harmonic phonons (r²SCAN+U, with PBEsol+U's Born charges) gives ilmenite-type manganese titanate (MnTiO3) a r2SCAN+U vibrational entropy S_vib at 298 K of 90.0 J/(mol K), a harmonic lattice specific heat at T = 298 K at the r²SCAN+U level of 95.5 J/(mol K), a min ω_ph(q) over cell-doubling q (r2SCAN+U, < 0 if imaginary) of 105 cm-1, a ratio of upper to lower edge of the lowest phonon band gap (r2SCAN+U, 1 if no gap) of 1, a highest Γ-point phonon frequency without LO-TO splitting (r2SCAN+U) of 676 cm-1 and an imaginary soft-mode frequency from r2SCAN with a Hubbard U correction (most negative value, 0 if none) of 0 cm-1. Measurements on it find a standard entropy of 105.5 J/(mol K) (pyrophanite, 298 K), a heat capacity of 99.82 J/(mol K) (298 K) and a highest zone-centre phonon of 684 cm⁻¹ (ilmenite, ceramic, 300 K, Raman spectroscopy).
r²SCAN+U, harmonic predicts that Ni4(PO4)3 in I-42d has a r2SCAN+U vibrational entropy S_vib at 298 K of 289 J/(mol K), a min ω_ph(q) over cell-doubling q (r2SCAN+U, < 0 if imaginary) of 64 cm-1, a ratio of upper to lower edge of the lowest phonon band gap (r2SCAN+U, 1 if no gap) of 1.05, a highest Γ-point phonon frequency without LO-TO splitting (r2SCAN+U) of 1051 cm-1, an imaginary soft-mode frequency from r2SCAN with a Hubbard U correction (most negative value, 0 if none) of 0 cm-1 and a lowest optical phonon frequency at Γ from r2SCAN+U (negative if imaginary) of 71 cm-1.
harmonic phonons (r²SCAN+U, with PBEsol+U's Born charges) gives Pr2CoTiO6 in P21/c a r2SCAN+U vibrational entropy S_vib at 298 K of 209 J/(mol K), a harmonic lattice specific heat at T = 298 K at the r²SCAN+U level of 200 J/(mol K), a min ω_ph(q) over cell-doubling q (r2SCAN+U, < 0 if imaginary) of 64 cm-1, a ratio of upper to lower edge of the lowest phonon band gap (r2SCAN+U, 1 if no gap) of 1.1, a highest Γ-point phonon frequency without LO-TO splitting (r2SCAN+U) of 697 cm-1 and an imaginary soft-mode frequency from r2SCAN with a Hubbard U correction (most negative value, 0 if none) of 0 cm-1.
harmonic phonons (r²SCAN+U, with PBEsol+U's Born charges) predicts that GdV2O4 in Fddd has a r2SCAN+U vibrational entropy S_vib at 298 K of 140.0 J/(mol K), a harmonic lattice specific heat at T = 298 K at the r²SCAN+U level of 138.6 J/(mol K), a min ω_ph(q) over cell-doubling q (r2SCAN+U, < 0 if imaginary) of 44 cm-1, a ratio of upper to lower edge of the lowest phonon band gap (r2SCAN+U, 1 if no gap) of 1, a highest Γ-point phonon frequency without LO-TO splitting (r2SCAN+U) of 650 cm-1 and an imaginary soft-mode frequency from r2SCAN with a Hubbard U correction (most negative value, 0 if none) of 0 cm-1.
harmonic phonons (r²SCAN+U+rVV10, with PBEsol+U's Born charges) gives orthorhombic CuGeO3 in Pmma a r2SCAN+U vibrational entropy S_vib at 298 K of 96.5 J/(mol K), a harmonic lattice specific heat at T = 298 K at the r²SCAN+U level of 90.5 J/(mol K), a min ω_ph(q) over cell-doubling q (r2SCAN+U, < 0 if imaginary) of 40 cm-1, a ratio of upper to lower edge of the lowest phonon band gap (r2SCAN+U, 1 if no gap) of 1.12, a highest Γ-point phonon frequency without LO-TO splitting (r2SCAN+U) of 865 cm-1 and an imaginary soft-mode frequency from r2SCAN with a Hubbard U correction (most negative value, 0 if none) of 0 cm-1. When CuGeO3 (Pmma) is measured, the highest zone-centre phonon is 890.9 cm⁻¹ (orthorhombic, non-dimerized, single crystal, inelastic neutron scattering).
harmonic phonons (r²SCAN+U, with PBEsol+U's Born charges) predicts that MgW4O12 in P1 has a r2SCAN+U vibrational entropy S_vib at 298 K of 313 J/(mol K), a harmonic lattice specific heat at T = 298 K at the r²SCAN+U level of 314 J/(mol K), a min ω_ph(q) over cell-doubling q (r2SCAN+U, < 0 if imaginary) of 42 cm-1, a ratio of upper to lower edge of the lowest phonon band gap (r2SCAN+U, 1 if no gap) of 1.02, a highest Γ-point phonon frequency without LO-TO splitting (r2SCAN+U) of 969 cm-1 and an imaginary soft-mode frequency from r2SCAN with a Hubbard U correction (most negative value, 0 if none) of 0 cm-1.
harmonic phonons (r²SCAN+U, with PBEsol+U's Born charges) gives Fe8O9 in P-1 a r2SCAN+U vibrational entropy S_vib at 298 K of 352 J/(mol K), a harmonic lattice specific heat at T = 298 K at the r²SCAN+U level of 348 J/(mol K), a min ω_ph(q) over cell-doubling q (r2SCAN+U, < 0 if imaginary) of 63 cm-1, a ratio of upper to lower edge of the lowest phonon band gap (r2SCAN+U, 1 if no gap) of 1, a highest Γ-point phonon frequency without LO-TO splitting (r2SCAN+U) of 557 cm-1 and an imaginary soft-mode frequency from r2SCAN with a Hubbard U correction (most negative value, 0 if none) of 0 cm-1.